ZrTiN2 [#156]
functional: rSCAN
average DOS within approximately ±0.4 eV of the Fermi level: 0.357 states/eV per atom

chalcopyrite-type CuPN2, Mg(Cu) center, chemical potentials set by the host's decomposition products
functional: r2SCAN with HSE06 band edges
formation energy (EF = Eg/2): 2.45 eV

Sr2YInS5 [Cmc21], (100) surface, ending in half a plane of Sr2YInS5 over Sr2YInS5, from the bulk band edges
functional: hybrid DFT (HSE06)
surface ionisation energy: 5.71 eV

zinc tin antimonide [#122], ε = -3% along [110], all other strain components zero
functional: DFT-PBEsol
lowest optical phonon frequency at Γ (imaginary shown as negative): 39.15 cm^-1

GeBiSbTe4 [#12], 2D form, 2 monolayers
functional: DFT (LDA)
surface EA: 4.46 eV

glassy NbLaOx (Nb:La = 71:29)
functional: r2SCAN+rVV10
remark: a learned potential made the glass
k_min(300 K) in the Cahill-Pohl model: 0.82 W m⁻¹ K⁻¹
Cahill–Pohl κ_min(T → ∞): 0.90 W m⁻¹ K⁻¹
longitudinal speed of sound: 4.70 km/s
transverse sound velocity: 2.37 km/s

Ag3PdF8 [#21]
functional: DFT (r2SCAN)
plasma energy: 0.66 eV
r.m.s. Fermi speed: 0.73 ×10⁵ m/s
ρλ: 114 ×10⁻¹⁶ Ω m²
minimum plasma frequency: 0.29 eV
largest intraband plasma frequency: 0.82 eV
ρλ product along the best axis: 89.0 ×10⁻¹⁶ Ω m²

La2Rh3Sn5 [#72]
functional: DFT (r2SCAN)
largest sphere-integrated spin magnetic moment: 0.24 μ_B

NaSrLaH6 [#143]
functional: r2SCAN with spin–orbit coupling
valence-band spin splitting: 0.00 meV
conduction-band spin splitting Δc: 16 meV

AgCu4Mg3Zn [#42]
functional: PET-MAD-S 1.6 (machine-learned potential)
bulk modulus B: 80 GPa

CsSnSe3 (0 1 0) [#2], Cs-terminated, with Se beneath
functional: r2SCAN+rVV10
scalar surface stress ½ Tr f (positive if tensile): 0.1 N/m

Er2Ni21B6 [#225]
functional: DFT (r2SCAN)
D(EF): 0.51 per eV per atom

GaTe [C2/m]
functional: r2SCAN+rVV10 shifted to the HSE06 gap
refractive index in the long-wavelength limit: 2.97
high-frequency dielectric constant: 8.82
refractive index at 589 nm: 3.45
Δn(λ → ∞): 0.242
optical anisotropy Δn (589 nm): 0.245
photon energy at which the direct absorption coefficient reaches 1 μm⁻¹: 1.40 eV
lab value: GaTe (monoclinic, C2/m): electronic permittivity 6.97 (in the basal plane)

strontium lanthanum aluminate [#107]
functional: DFT (r2SCAN)
elastic constant C11: 267 GPa
elastic constant C12: 96.6 GPa
elastic constant C13: 116 GPa
elastic constant C33: 257 GPa
elastic constant C44: 92.6 GPa
elastic constant C66: 119 GPa

Pd3Ga7 [#229]
functional: DFT (r2SCAN)
intrinsic resistivity at 300 K: 18.0 μΩ cm

L12 Fe3Ga [Pm-3m], +1.5% uniaxial strain along [111]
functional: hybrid DFT (HSE06)
average DOS within approximately ±0.2 eV of the Fermi level: 0.399 states/eV per atom
spin polarisation near the Fermi level: -38.67 %
largest atomic spin magnetic moment: 2.852 μ_B
lab value: unstrained Fe3Ga (Fm-3m): ordered moment 2.5 μB (for Fe)